{"compound": "LiCu3P8", "space_group": "#4", "method": "a learned potential, on a structure that the potential relaxed and DFT didn't", "volume after relaxation with a machine-learning interatomic potential instead of DFT [A^3/atom]": 16.52, "energy of formation ΔE_f from a machine-learned interatomic potential at the geometry optimized with that potential rather than DFT [eV atom⁻¹]": -0.216, "ML-potential decomposition energy (negative if stable, structure relaxed by the potential and not by DFT) [meV/atom]": 15}
{"compound": "NaAlWO4F2", "space_group": "#14", "method": "a learned potential, on a structure that the potential relaxed and DFT didn't", "volume after relaxation with a machine-learning interatomic potential instead of DFT [A^3/atom]": 12.34, "energy of formation ΔE_f from a machine-learned interatomic potential at the geometry optimized with that potential rather than DFT [eV atom⁻¹]": -2.816, "ML-potential decomposition energy (negative if stable, structure relaxed by the potential and not by DFT) [meV/atom]": 90}
{"compound": "Li2Tl3Te6", "space_group": "#139", "method": "a learned potential, on a structure that the potential relaxed and DFT didn't", "volume after relaxation with a machine-learning interatomic potential instead of DFT [A^3/atom]": 30.19, "energy of formation ΔE_f from a machine-learned interatomic potential at the geometry optimized with that potential rather than DFT [eV atom⁻¹]": -0.381, "ML-potential decomposition energy (negative if stable, structure relaxed by the potential and not by DFT) [meV/atom]": 74}
{"compound": "Cu2CO3Br2", "space_group": "Fmm2", "method": "a learned potential, on a structure that the potential relaxed and DFT didn't", "volume after relaxation with a machine-learning interatomic potential instead of DFT [A^3/atom]": 16.61, "energy of formation ΔE_f from a machine-learned interatomic potential at the geometry optimized with that potential rather than DFT [eV atom⁻¹]": -0.837, "ML-potential decomposition energy (negative if stable, structure relaxed by the potential and not by DFT) [meV/atom]": 73}
{"compound": "BaPt3Se4", "space_group": "#223", "method": "a learned potential, on a structure that the potential relaxed and DFT didn't", "volume after relaxation with a machine-learning interatomic potential instead of DFT [A^3/atom]": 21.85, "energy of formation ΔE_f from a machine-learned interatomic potential at the geometry optimized with that potential rather than DFT [eV atom⁻¹]": -0.659, "ML-potential decomposition energy (negative if stable, structure relaxed by the potential and not by DFT) [meV/atom]": 190}
{"compound": "Ca2MgMoN4", "space_group": "#14", "method": "a learned potential, on a structure that the potential relaxed and DFT didn't", "volume after relaxation with a machine-learning interatomic potential instead of DFT [A^3/atom]": 13.29, "energy of formation ΔE_f from a machine-learned interatomic potential at the geometry optimized with that potential rather than DFT [eV atom⁻¹]": -0.983, "ML-potential decomposition energy (negative if stable, structure relaxed by the potential and not by DFT) [meV/atom]": -21}
{"compound": "Na8SrP", "space_group": "#129", "method": "a learned potential, on a structure that the potential relaxed and DFT didn't", "volume after relaxation with a machine-learning interatomic potential instead of DFT [A^3/atom]": 36.45, "energy of formation ΔE_f from a machine-learned interatomic potential at the geometry optimized with that potential rather than DFT [eV atom⁻¹]": -0.187, "ML-potential decomposition energy (negative if stable, structure relaxed by the potential and not by DFT) [meV/atom]": 98}
{"compound": "NaH", "space_group": "P63/mmc", "lab value": "NaH (Fm-3m): volume 14.53 Å³/atom (diffraction), formation enthalpy -56.44 kJ/mol (298 K)", "method": "a learned potential, on a structure that the potential relaxed and DFT didn't", "volume after relaxation with a machine-learning interatomic potential instead of DFT [A^3/atom]": 16.25, "energy of formation ΔE_f from a machine-learned interatomic potential at the geometry optimized with that potential rather than DFT [eV atom⁻¹]": -0.241, "ML-potential decomposition energy (negative if stable, structure relaxed by the potential and not by DFT) [meV/atom]": 30}